DFT results

According to r2SCAN, Ba2Mg3Ag (R-3m, No. 166) has a formation energy per atom of -0.09 eV/atom.
At the r2SCAN level, stannite-type Cu2CdSnS4 shows a formation energy per atom of -0.53 eV/atom.
According to HSE06, Li2MgHfO4 (I-4m2, No. 119) has a calculated bandgap of 5.25 eV.
At the r2SCAN with HSE06 band edges level, RuIn3 (P4_2/mnm, No. 136) shows a p-type doping limit above the VBM of -0.58 eV and an n-type pinning energy below the conduction band minimum of -0.56 eV.
At the PBEsol+D3(BJ) level, AgLi2LaP2 (P-3m1, No. 164) (ε_[0001] = +3%, uniaxial) shows an energy relative to the unstrained structure of 6.412 meV/atom and a uniaxial stress (tension positive) of 4.025 GPa.
According to r2SCAN+rVV10, C15H18NOP (P2_1, No. 4) has a formation energy per atom of -0.08 eV/atom.
At the r2SCAN level, BaLa2BeO5 (P2_1/c, No. 14) shows a formation energy per atom of -3.38 eV/atom.
At the r2SCAN level, MgNi4Bi (F-43m, No. 216) shows a cell volume per atom of 13.8 Å3/atom.
At the r2SCAN level, YRhIn4 (Cmcm) shows a ρλ figure of merit along the worst transport axis of 30.0 ×10⁻¹⁶ Ω m².
According to PBEsol, TiMo2Si3C6 (P3m1) has a cell volume per atom of 11.5 Å3/atom.
At the r2SCAN+U level, the (110) facet of Cs3NiF7 (P4/mbm, No. 127) (half a layer of Cs2F2 termination above Cs) shows an E − E_VBM of occupied surface states of 0.13 eV and an isotropic surface stress f (tensile positive) of 0.1 N/m.
According to r2SCAN, LaPt4B (P6/mmm, No. 191) has a cell volume per atom of 16.7 Å3/atom.
According to r2SCAN, CoRh3 (P6_3/mmc, No. 194) has a distance between the nearest cobalt and rhodium atoms of 2.63 angstrom.
According to r2SCAN, CaCoPdSi2 (I-4m2, No. 119) has a d ln μ/d ln V of the magnetic moment μ of 1.88 and a bulk modulus of 109 GPa.
According to r2SCAN+rVV10, InW3Te3 (P6_3/m, No. 176) has an ε′(633 nm) of 21 and an Im(ε) at 633 nm of 15.
According to r2SCAN, Cu5Ge (C2/m, No. 12) has a spectral extent of optical hyperbolicity of 0.00 eV and an average interband contribution to Im(ε) in the 800–2500 nm range of 30.
According to r2SCAN+rVV10, Hf6AlP2 (Pnma, No. 62) has a formation energy per atom of -0.77 eV/atom.
Experiment gives AlN (F-43m) a highest zone-centre phonon of 646 cm⁻¹ (film, infrared spectroscopic ellipsometry). According to vdW-DF3-opt2, AlN (remark: without LO-TO splitting) has a highest optical phonon frequency at Γ of 717 1/cm.
In the lab, BaO (cubic, Fm-3m) shows a formation enthalpy of -558.1 kJ/mol, or -2.892 eV/atom (293 K). At the mBEEF level, NiAs-type BaO (remark: doubtful: it includes the strain energy of another functional's geometry) shows a formation energy per atom of -2.80 eV/atom.
According to optPBE-vdW, TiNb2Al9 (Fmmm) (at 2.5 GPa) has a cell volume per atom of 15.8 Å3/atom.
At the r2SCAN level, Ba2ZrTaO6 (Fm-3m, No. 225) shows a magnetization M of 0.00 Bohr magnetons per atom.
At the r2SCAN level, the (111) facet of β-Cu3V2O8 (O (out of 3 O) termination above Cu, O, 2 O (out of 3 O) and V) shows an E − E_VBM of occupied surface states of 0.29 eV, an onset of empty surface states below the bulk CB edge of 0.36 eV and an isotropic surface stress f (tensile positive) of -0.5 N/m.
At the LDA level, the (10-10) facet of Ca3CuIn3Si2 (P-62m, No. 189) (18.7 Å thick) shows a density of states within about 0.2 eV of the Fermi energy of 0.349 states/eV per atom.
At the r2SCAN+rVV10 level, Sn7F16 (C2/c, No. 15) shows an elastic constant C46 of -0.7 GPa.
At the r2SCAN+rVV10 level, C12H17NOZn (P-1, No. 2) shows an elastic constant C45 of 2.0 GPa, an elastic constant C46 of -0.1 GPa and an elastic constant C56 of -0.1 GPa.
At the PBEsol level, the (010) surface of Ca2Zn3In (Cm) (6.8 Å film) shows a density of states within about 0.2 eV of the Fermi energy of 0.576 states/eV per atom.
According to r2SCAN+rVV10, the (001) surface of Y6IrI10 (P-1) (ending in I over I and I) has an isotropic surface stress f (tensile positive) of 0.0 N/m.
At the r2SCAN level, Y2GeTaN5 (Cmc2_1, No. 36) shows an Y 4d orbital occupancy per atom of 1.4, an occupied Y 4d band centre relative to the VBM of -2.81 eV, a Ge 4s orbital occupancy per atom of 0.9, an occupied Ge 4s band centre relative to the VBM of -10.85 eV, a Ge 4p orbital occupancy per atom of 1.2 and an occupied Ge 4p band centre relative to the VBM of -4.54 eV.
According to r2SCAN+rVV10, RbCuSe (P-6m2, No. 187) has a calculated bandgap of 0.50 eV.
At the HSE06 level, Ba4P2O (Cmce, No. 64) shows a calculated lowest direct bandgap of 1.59 eV and a calculated band gap with SOC of 1.59 eV.
According to r2SCAN+rVV10, Ba3FeUSe6 (R-3c, No. 167) has an E_above_hull of 0.0 meV/atom, an E_coh of 4.92 eV/atom, a D_calc of 6.23 g/cm3 and a DFT+SOC formation energy of -1.840 eV/atom.
At the r2SCAN+rVV10 level, a-Sb0.18Se0.82 (remark: a learned potential made the glass) shows a material density of 4.66 g/cm3.